DFT results

formula	space group	system	functional	result	measured
Pd$_{2}$Ta	Immm	-	r2SCAN meta-GGA	rms displacement along one axis at 298 K (Ta) 0.069 Å; rms displacement along one axis at 298 K (Pd) 0.071 Å	-
C14H8Se2	P21/c	-	r2SCAN+rVV10	shear modulus 5.1 GPa; Young's modulus 13.3 GPa; Poisson ratio 0.30; density 2.03 g/cm³; hydrostatic bulk modulus 10.8 GPa; universal anisotropy index 5.6	-
C$_{12}$H$_{32}$Cl$_{2}$CuN$_{4}$O$_{8}$	P$\bar{1}$	-	r2SCAN+rVV10	energy above hull 435 meV/atom; cohesive energy 3.87 eV/atom; density 1.64 g/cm³	-
Ag2CdGeS4	Pna21	(100) surface, ending in AgCdS2 over GeS, from the bulk band edges	r2SCAN meta-GGA	surface ionization energy 6.08 eV	-
GeSb$_{2}$Te$_{4}$	Pbam	-	r2SCAN shifted to the HSE06 gap with spin–orbit coupling	calculated onset above band gap 0.54 eV; onset of direct absorption at 10 per μm 1.12 eV; direct absorption at 589 nm 41 per μm; efficiency of an ideal solar cell 0.5 μm thick by direct absorption 6.8 %	-
BaZnBi2	I4/mmm	-	r2SCAN+rVV10	volume 31.6 Å³/atom	-
monolayer BiOBr on NbC(100)	-	-	r2SCAN+rVV10	unrelaxed work of separation 0.462 J/m²; spacing 3.19 Å; work function of the contact 3.65 eV; change of vacuum level on adding the sheet 0.637 eV	-
V$_{3}$Ba$_{2}$O$_{9}$	P2$_{1}$	-0.5% biaxial strain in the (001) plane	DFT (PBEsol)	volume 14.5 Å³/atom	unstrained V3Ba2O9 (P21): volume 14.70 Å³/atom (diffraction)